Calculated properties

Q: What does PBE+D3(BJ) give for cubic SrF2 [Fm-3m] (-1.2% biaxial strain in the (001) plane)?
A: The strain energy Es is 1.968 meV per atom and the mean in-plane normal stress in the tension-positive convention is -1.599 GPa.

Q: What does PET-OMAD-S (machine-learned potential) give for layered lithium cobalt oxide [R-3m] (-1.5% biaxial strain in the (0001) plane)?
A: The lowest zone-center optical phonon frequency (negative if imaginary) is 260.0 cm-1, the isotropic average of the lattice thermal conductivity tensor at 300 K is 33.78 W m⁻¹ K⁻¹, the in-plane (⊥ c) lattice thermal conductivity at 300 K is 46.35 W m⁻¹ K⁻¹, the lattice thermal conductivity in the c direction at 300 K is 8.644 W m⁻¹ K⁻¹ and the average κL at 300 K (isotopically pure) is 34.64 W m⁻¹ K⁻¹.
Experimentally, unstrained LiCoO2 (R-3m) has a thermal conductivity of 4 W/(m K) (polycrystal, 280 K, steady-state).

Task: estimate the GGA-PBE result for a neutral tellurium vacancy (VTe) in ordered CdTe₀.₅S₀.₅ [P-4m2] (32-atom cell).
Answer: average outward breathing displacement of the defect's nearest neighbours -0.121 Å and maximum host-atom displacement Δr_max 0.811 Å

Task: estimate the r²SCAN result for LaAgTa₄O₁₂ [Amm2].
Answer: ρ_calc 7.96 g/cm3, ΔE vs. competing phases 14 meV per atom and E_coh per atom 7.04 eV atom⁻¹

Task: estimate the r²SCAN+rVV10 result for PbBiO₂Br (lead bismuth oxybromide) [P4/mmm].
Answer: ΔE vs. competing phases 17 meV per atom

Q: What does r²SCAN give for CoBe₃ [Pm-3n]?
A: The volume per atom is 8.4 Å³ per atom.

Task: estimate the rev-vdW-DF2 result for ZrBrClF [P21/m].
Answer: ρ_calc 3.72 g/cm3, ΔE vs. competing phases 144 meV per atom and Fermi-level density of states 0.21 per eV per atom

Task: estimate the r²SCAN result for La₃NbSn₂Sb₃ [P6₃/mcm].
Answer: ρ_calc 7.35 g/cm3, ΔE vs. competing phases 169 meV per atom, E_coh per atom 4.49 eV atom⁻¹ and Fermi-level density of states 0.44 per eV per atom

Q: What does r²SCAN give for FrUNbO₆ [P4₁]?
A: The modulus of rigidity is 47 GPa and the Young modulus is 115 GPa.

Q: What does GGA-PBEsol give for cubic strontium chloride (-1.5% uniaxial strain along [111])?
A: The strain energy Es is 0.614 meV per atom and the uniaxial stress (tension positive) is -0.438 GPa.

Task: estimate the r²SCAN result for LiNiZnSi [F-43m].
Answer: r2SCAN resistivity of a square wire of width 8 nm at 300 K 17.1 μΩ cm

Q: What does r²SCAN give for Ba₃MnS₅ [P6₃/m]?
A: The ρ_calc is 4.49 g/cm3, the ΔE vs. competing phases is 51 meV per atom and the E_coh per atom is 4.53 eV atom⁻¹.

Task: estimate the r²SCAN result for UAl2 [Fd-3m].
Answer: E_form -0.27 eV atom⁻¹
In experiments on it, the formation enthalpy is -22.2 kcal/mol (298 K).

Q: What does HSE give for TaVO₅ [P4/n]?
A: The calculated direct band gap is 3.44 eV.

Q: What does GGA-PBEsol give for AuSb2 [Pa-3]?
A: The unit-cell parameter a is 6.671 Å, the ρ_calc is 9.855 g/cm3 and the average nearest-neighbor distance ⟨dNN⟩ is 2.765 Å.
Experiment gives it a = 6.658 Å (diffraction) and a density of 9.98 g/cm³ (cubic).

Task: estimate the r²SCAN result for KCuH₂ [I-42d].
Answer: E_form -0.15 eV atom⁻¹